DFT results

Formula	Space group	Method	Result	experiment
La2Pt3CuGe4	P-4m2	r2SCAN	unscreened Drude plasma energy 4.69 eV; lowest principal unscreened plasma frequency 3.33 eV; energy of the lowest-lying plasmon 15.04 eV; negative of the ratio of the real to the imaginary part of the permittivity at 633 nm 0.11; solar absorptance at zero transmittance 43 %; visible light transmittance of a 10 nm film 36 %	-
Y2IrB10	Pbam	r2SCAN	unscreened Drude plasma energy 3.44 eV; lowest principal unscreened plasma frequency 2.92 eV; solar absorptance at zero transmittance 60 %; visible light transmittance of a 10 nm film 39 %; mean ε2 over 800–2500 nm (interband only, no Drude term) 9.3	-
Sr2Cu2In	C2/c	r2SCAN	unscreened Drude plasma energy 3.03 eV; lowest principal unscreened plasma frequency 2.79 eV; energy of the lowest-lying plasmon 10.45 eV; negative of the ratio of the real to the imaginary part of the permittivity at 633 nm 0.75; solar absorptance at zero transmittance 35 %; visible light transmittance of a 10 nm film 38 %	-
Y2NiPd3Ge4	P-4m2	r2SCAN	unscreened Drude plasma energy 5.08 eV; lowest principal unscreened plasma frequency 4.53 eV; energy of the lowest-lying plasmon 15.30 eV; negative of the ratio of the real to the imaginary part of the permittivity at 633 nm 0.56; solar absorptance at zero transmittance 39 %; visible light transmittance of a 10 nm film 39 %	-
Li2Sn	Cmcm	r2SCAN	unscreened Drude plasma energy 3.91 eV; lowest principal unscreened plasma frequency 0.97 eV; energy of the lowest-lying plasmon 12.66 eV; solar absorptance at zero transmittance 45 %; visible light transmittance of a 10 nm film 22 %; bandwidth of hyperbolic dispersion 0.47 eV	-
Zr3Cu2Zn3	P-62m	r2SCAN	unscreened Drude plasma energy 3.10 eV; lowest principal unscreened plasma frequency 2.00 eV; energy of the lowest-lying plasmon 14.74 eV; negative of the ratio of the real to the imaginary part of the permittivity at 633 nm 0.20; solar absorptance at zero transmittance 41 %; visible light transmittance of a 10 nm film 23 %	-
palladium ditelluride (PdTe2)	Cmc21	r²SCAN+rVV10	unscreened Drude plasma energy 3.53 eV; lowest principal unscreened plasma frequency 3.40 eV; energy of the lowest-lying plasmon 17.60 eV; negative of the ratio of the real to the imaginary part of the permittivity at 633 nm 0.33; solar absorptance at zero transmittance 34 %; visible light transmittance of a 10 nm film 17 %	PdTe2 (P-3m1): plasma energy 4.5 eV (roughly, in the basal plane, at a low temperature, from the optical conductivity's spectral weight, on a single crystal)
La3ZrSb5	P63/mcm	r²SCAN+rVV10	unscreened Drude plasma energy 3.14 eV; lowest principal unscreened plasma frequency 1.92 eV; energy of the lowest-lying plasmon 14.52 eV; solar absorptance at zero transmittance 50 %; visible light transmittance of a 10 nm film 25 %; bandwidth of hyperbolic dispersion 0.00 eV	-
ScMgAuAl	F-43m	r2SCAN	unscreened Drude plasma energy 5.50 eV; energy of the lowest-lying plasmon 12.77 eV; negative of the ratio of the real to the imaginary part of the permittivity at 633 nm 0.27; solar absorptance at zero transmittance 41 %; visible light transmittance of a 10 nm film 41 %; mean ε2 over 800–2500 nm (interband only, no Drude term) 28	-
Y6As2TeS3	C2/m	r2SCAN	unscreened Drude plasma energy 3.30 eV; lowest principal unscreened plasma frequency 2.88 eV; energy of the lowest-lying plasmon 1.94 eV; extent of the optically clear region above the plasmon energy 0.00 eV; solar absorptance at zero transmittance 50 %; visible light transmittance of a 10 nm film 71 %	-
SrScSb	P4/nmm	r²SCAN+rVV10	unscreened Drude plasma energy 1.94 eV; lowest principal unscreened plasma frequency 1.28 eV; energy of the lowest-lying plasmon 13.06 eV; solar absorptance at zero transmittance 65 %; visible light transmittance of a 10 nm film 53 %; bandwidth of hyperbolic dispersion 0.00 eV	-
Ni3Au2In2	R-3m	r2SCAN	unscreened Drude plasma energy 5.83 eV; lowest principal unscreened plasma frequency 5.72 eV; energy of the lowest-lying plasmon 11.41 eV; negative of the ratio of the real to the imaginary part of the permittivity at 633 nm 0.46; solar absorptance at zero transmittance 37 %; visible light transmittance of a 10 nm film 37 %	-
Ta3RhIr2	P4/mmm	r2SCAN	unscreened Drude plasma energy 7.26 eV; lowest principal unscreened plasma frequency 6.87 eV; solar absorptance at zero transmittance 38 %; visible light transmittance of a 10 nm film 18 %; bandwidth of hyperbolic dispersion 0.00 eV; mean ε2 over 800–2500 nm (interband only, no Drude term) 16	-
Ca2VIr3	P63/mmc	r2SCAN	unscreened Drude plasma energy 3.72 eV; lowest principal unscreened plasma frequency 3.32 eV; energy of the lowest-lying plasmon 12.10 eV; negative of the ratio of the real to the imaginary part of the permittivity at 633 nm 0.23; solar absorptance at zero transmittance 39 %; visible light transmittance of a 10 nm film 20 %	-
Ca2ScRh4As3	P-4m2	r2SCAN	unscreened Drude plasma energy 2.70 eV; lowest principal unscreened plasma frequency 2.57 eV; energy of the lowest-lying plasmon 15.04 eV; solar absorptance at zero transmittance 50 %; visible light transmittance of a 10 nm film 32 %; bandwidth of hyperbolic dispersion 0.00 eV	-
ScRu3Ga2	P-3m1	r2SCAN	unscreened Drude plasma energy 4.37 eV; lowest principal unscreened plasma frequency 3.47 eV; energy of the lowest-lying plasmon 19.18 eV; solar absorptance at zero transmittance 44 %; visible light transmittance of a 10 nm film 35 %; bandwidth of hyperbolic dispersion 0.00 eV	-
LaSe3	Cmcm	r²SCAN+rVV10	unscreened Drude plasma energy 6.31 eV; lowest principal unscreened plasma frequency 0.43 eV; energy of the lowest-lying plasmon 8.44 eV; negative of the ratio of the real to the imaginary part of the permittivity at 633 nm 3.0; solar absorptance at zero transmittance 38 %	-
Sm2Te5	Cmcm	r²SCAN+rVV10	unscreened Drude plasma energy 5.59 eV; lowest principal unscreened plasma frequency 0.12 eV; energy of the lowest-lying plasmon 2.24 eV; extent of the optically clear region above the plasmon energy 0.00 eV; solar absorptance at zero transmittance 46 %	-
antimony (Sb)	Cmce	r²SCAN+rVV10	unscreened Drude plasma energy 1.70 eV; lowest principal unscreened plasma frequency 1.59 eV; energy of the lowest-lying plasmon 15.85 eV; solar absorptance at zero transmittance 46 %; visible light transmittance of a 10 nm film 12 %; bandwidth of hyperbolic dispersion 0.00 eV	-
LaMg11Cu	C2/m	r2SCAN	unscreened Drude plasma energy 3.96 eV; lowest principal unscreened plasma frequency 3.24 eV; energy of the lowest-lying plasmon 10.90 eV; negative of the ratio of the real to the imaginary part of the permittivity at 633 nm 1.2; solar absorptance at zero transmittance 25 %; visible light transmittance of a 10 nm film 23 %	-
HfCoPdZn	F-43m	r2SCAN	unscreened Drude plasma energy 3.93 eV; energy of the lowest-lying plasmon 14.28 eV; solar absorptance at zero transmittance 45 %; visible light transmittance of a 10 nm film 26 %; mean ε2 over 800–2500 nm (interband only, no Drude term) 32	-
Ir2FeGa	P4/mmm	r2SCAN	unscreened Drude plasma energy 4.95 eV; lowest principal unscreened plasma frequency 4.03 eV; energy of the lowest-lying plasmon 20.74 eV; solar absorptance at zero transmittance 47 %; visible light transmittance of a 10 nm film 18 %; bandwidth of hyperbolic dispersion 0.00 eV	-
Cs2Ag2Br5	P4/mmm	r²SCAN+rVV10	unscreened Drude plasma energy 2.20 eV; lowest principal unscreened plasma frequency 0.15 eV; energy of the lowest-lying plasmon 1.73 eV; extent of the optically clear region above the plasmon energy 0.00 eV; solar absorptance at zero transmittance 79 %; visible light transmittance of a 10 nm film 95 %	-
Pd2AgAs	P4/mmm	r2SCAN	unscreened Drude plasma energy 5.68 eV; lowest principal unscreened plasma frequency 5.15 eV; energy of the lowest-lying plasmon 15.93 eV; negative of the ratio of the real to the imaginary part of the permittivity at 633 nm 0.53; solar absorptance at zero transmittance 35 %; visible light transmittance of a 10 nm film 27 %	-
Sc4PdInGa2	R-3m	r2SCAN	unscreened Drude plasma energy 3.56 eV; energy of the lowest-lying plasmon 13.15 eV; solar absorptance at zero transmittance 47 %; visible light transmittance of a 10 nm film 29 %; bandwidth of hyperbolic dispersion 0.00 eV; mean ε2 over 800–2500 nm (interband only, no Drude term) 27	-
RuPtAg	P4/nmm	r2SCAN	unscreened Drude plasma energy 6.45 eV; lowest principal unscreened plasma frequency 4.15 eV; negative of the ratio of the real to the imaginary part of the permittivity at 633 nm 0.68; solar absorptance at zero transmittance 24 %; visible light transmittance of a 10 nm film 13 %; bandwidth of hyperbolic dispersion 0.00 eV	-
MgGa8Al2	P-1	r2SCAN	unscreened Drude plasma energy 8.52 eV; lowest principal unscreened plasma frequency 7.96 eV; energy of the lowest-lying plasmon 14.00 eV; negative of the ratio of the real to the imaginary part of the permittivity at 633 nm 2.1; solar absorptance at zero transmittance 9 %; visible light transmittance of a 10 nm film 8 %	-
Ni2Rh4IrPt	P4/mmm	r2SCAN	unscreened Drude plasma energy 5.47 eV; lowest principal unscreened plasma frequency 4.34 eV; negative of the ratio of the real to the imaginary part of the permittivity at 633 nm 0.76; solar absorptance at zero transmittance 22 %; visible light transmittance of a 10 nm film 11 %; bandwidth of hyperbolic dispersion 0.00 eV	-
LaYC3	I213	r2SCAN	unscreened Drude plasma energy 1.39 eV; energy of the lowest-lying plasmon 13.60 eV; negative of the ratio of the real to the imaginary part of the permittivity at 633 nm 1.0; solar absorptance at zero transmittance 45 %; visible light transmittance of a 10 nm film 59 %; mean ε2 over 800–2500 nm (interband only, no Drude term) 40	-
La3Ni8Cu	R3m	r2SCAN	unscreened Drude plasma energy 1.86 eV; lowest principal unscreened plasma frequency 1.69 eV; energy of the lowest-lying plasmon 11.48 eV; solar absorptance at zero transmittance 41 %; visible light transmittance of a 10 nm film 20 %; bandwidth of hyperbolic dispersion 0.00 eV	-
MgZrIr2	Fm-3m	r2SCAN	unscreened Drude plasma energy 2.12 eV; energy of the lowest-lying plasmon 12.95 eV; negative of the ratio of the real to the imaginary part of the permittivity at 633 nm 0.65; solar absorptance at zero transmittance 40 %; visible light transmittance of a 10 nm film 37 %; mean ε2 over 800–2500 nm (interband only, no Drude term) 63	-
iron diantimonide (FeSb2)	I4/mcm	r2SCAN	unscreened Drude plasma energy 5.20 eV; lowest principal unscreened plasma frequency 4.95 eV; energy of the lowest-lying plasmon 17.18 eV; negative of the ratio of the real to the imaginary part of the permittivity at 633 nm 0.14; solar absorptance at zero transmittance 34 %; visible light transmittance of a 10 nm film 14 %	-